Computed values

DFT-r2SCAN run on LaYPd6 [Fm-3m] finished: density = 10.09 g cm⁻³, energy above the convex hull of competing phases = 0 meV atom⁻¹, cohesive energy = 4.93 eV atom⁻¹, electronic DOS g(EF) = 0.24 per eV per atom
optB88-vdW run on Pd2CuAu [P3m1, no. 156], fixed Pd2CuIn cell (remark: doubtful) finished: D(E) averaged from about 0.2 eV below to about 0.2 eV above EF = 0.799 states/eV per atom
DFT-r2SCAN run on Li8SnO6 [R-3, no. 148] finished: electron density-of-states effective mass = 0.63 m_0, electron effective mass in the lightest direction = 0.58 m_0, electron effective mass in the heaviest direction = 0.68 m_0, CB to CB+1 separation ΔE at the CBM k-point = 3.78 eV, hole DOS mass = 11.12 m_0, smallest principal effective mass of holes = 2.45 m_0
r2SCAN+rVV10 run on LiOH [P1, no. 1] finished: formation enthalpy = -1.62 eV atom⁻¹; vs measured: LiOH (P4/nmm): formation enthalpy = -487.4 kJ/mol (powder, 298.15 K, solution calorimetry in water)
r2SCAN+rVV10 run on RhTeCl [Pmmn] finished: exfoliation energy (E_exf) = 20.9 meV/Å²
DFT-r2SCAN run on CaBe3O4 [C2, no. 5] finished: magnetic moment per atom = 0.00 μB/atom
DFT-r2SCAN run on CsAgCl2 [P4/mmm, no. 123] finished: density = 3.27 g cm⁻³
DFT-PBEsol run on cubic perovskite KMgF3 finished: calculated VBM–CBM gap = 7.13 eV
DFT-r2SCAN run on Mn2ThO6 [P-31m] finished: density = 6.87 g cm⁻³, energy above the convex hull of competing phases = -18 meV atom⁻¹, cohesive energy = 6.03 eV atom⁻¹
DFT-HSE06 run on Zn3Al2Te6 [R3, no. 146] finished: calculated VBM–CBM gap = 2.53 eV
r2SCAN+D4 run on AlO(OH) [R3m] finished: density = 3.20 g cm⁻³, energy above the convex hull of competing phases = 26 meV atom⁻¹; vs measured: AlO(OH) (diaspore, Pnma): density = 3.378 g/cm³ (298 K, X-ray density)
an independent-particle absorption spectrum (r2SCAN+rVV10, shifted to HSE06's gap) run on hexagonal ZnIn2S4 [P3m1, no. 156] finished: birefringence (λ = 589 nm) = 0.390, index of refraction n for 589 nm light = 2.82, calculated blueshift of the optical absorption onset from the electronic band gap = 0.58 eV; vs measured: ZnIn2S4 (R3m): refractive index = 2.5 (single crystal, at 480 nm, interference fringes at 10 micrometre wavelength)
DFT-PBE run on RuRh [R-3m], neutral Rh vacancy, 32-atom cell, Ru-rich finished: defect formation energy = 2.53 eV
DFT-r2SCAN run on Ta2N3 [P-4m2, no. 115], neutral V_N finished: vacancy-induced change in total magnetic moment = 0.00 μ_B
r2SCAN, for the best-conducting or the mean polarisation run on LiZnAl [Imma], wavelength: 200, thickness: 10 (remark: above a zero of ε1 at 0.80 eV that is too damped to count) finished: ħω_p of the lowest plasmon (most conductive polarisation or polarisation average) = 12.78 eV
DFT-PBEsol run on PtNiGe2 [Pmn21, no. 31] (remark: doubtful: it includes the strain energy of another functional's geometry) finished: formation enthalpy = -0.42 eV atom⁻¹